Calculated properties

compound; symmetry; case; theory; remark; result; expt.
sinoite (Si2ON2); -; Sn-on-Si substitution, in the growth regime where the defect forms most readily; r2SCAN with HSE06 band edges; -; formation energy (E_F = E_g/2) 3.05 eV; -
Y2Sc2InN5; Immm; -; PBEsol; -; "direction-averaged hole mass m_h (harmonic mean) 0.425 m0; polycrystalline shear modulus in the Voigt-Reuss-Hill approximation 123.3 GPa; E_VRH 302.3 GPa; Poisson's ratio ν_H in the Hill approximation 0.226; longitudinal sound velocity v_l (polycrystalline) 7.690 km s⁻¹"; -
Ca-Mg-Cu-Zn compound Ca2Mg2Cu6Zn9; R-3m; (10-10)-oriented surface; r2SCAN; -; specific surface energy 1.1 J m⁻²; -
Ta-Nb-Mo compound TaNb3Mo4; Pmmm; -; r2SCAN; -; worst-axis resistivity scaling figure of merit ρ_0 × λ 8.47 ×10⁻¹⁶ Ω m²; -
mitscherlichite (K2CuCl4·2H2O); -; -; HSE06; -; calculated bandgap 3.4 eV; -
Fe-Pt-Ga compound FePt8Ga2; C2/m; -; r2SCAN; -; "ħω_p 3.33 eV; r.m.s. Fermi speed 2.95 ×10⁵ m/s; ρλ 15.7 ×10⁻¹⁶ Ω m²; smallest intraband plasma frequency 2.98 eV; largest principal plasma frequency 3.66 eV; product of resistivity and electron mean free path along the most favourable axis 13.7 ×10⁻¹⁶ Ω m²"; -
orthorhombic MgSiN2; Pna21; +2.25% biaxial strain in the (100) plane; HISS; -; calculated direct band gap 6.583 eV; MgSiN2 (Pna21): smallest direct gap = 6.35 eV (film, optical transmittance)
Rb2CuScBr6 (rubidium copper scandium bromide); Fm-3m; -; r2SCAN+rVV10; -; "E_hull 36 meV per atom; cohesive energy 3.54 eV atom⁻¹; theoretical density 4.30 g/cm^3"; -
P6/mmm YSi2(10-11) on Immm Na2PtO2(001); -; -; r2SCAN+rVV10; -; "shortest film–substrate distance 1.76 Å; interface dipole (ID) 2.29 eV"; -
wurtz-kesterite Ag2CdSnS4; -; -; r2SCAN+SOC; The undoped crystal's own electrons and holes change the coefficient by 10 μV/K or more up to 10¹⁸ per cm³ at 900 K, and the second set's often at heavier doping and lower temperature too. Those values hang on the gap, and on giving electrons and holes the same relaxation time. r2SCAN usually makes a gap too narrow. HSE06 gives these bands a gap of 1.59 eV; "intrinsic Seebeck coefficient along the direction of highest electrical conductivity at 600 K -631 uV/K; intrinsic Seebeck coefficient along the direction of highest electrical conductivity at 900 K -415 uV/K; undoped Seebeck coefficient along the second-best conducting direction at 600 K -613 uV/K; undoped Seebeck coefficient along the second-best conducting direction at 900 K -423 uV/K; S (undoped, third-best conducting axis, 600 K) -638 uV/K; S (undoped, third-best conducting axis, 900 K) -432 uV/K"; -
YAg(SeO4)2; R-3; -; r2SCAN; -; incompressibility 38 GPa; -
B11 TiAu; P4/nmm; -1.5% biaxial strain in the (110) plane; r2SCAN; -; "unit-cell parameter a 3.319 Å; length of lattice vector c 5.999 Å; theoretical density 12.31 g/cm^3; average nearest-neighbour interatomic distance 2.683 Å; shortest Ti–X distance (X in the first shell) 2.683 Å; distance from Ti to its farthest first-shell neighbor 3.319 Å"; unstrained TiAu (TiCu type (B11), P4/nmm): a = 3.33 Å (room-temperature phase)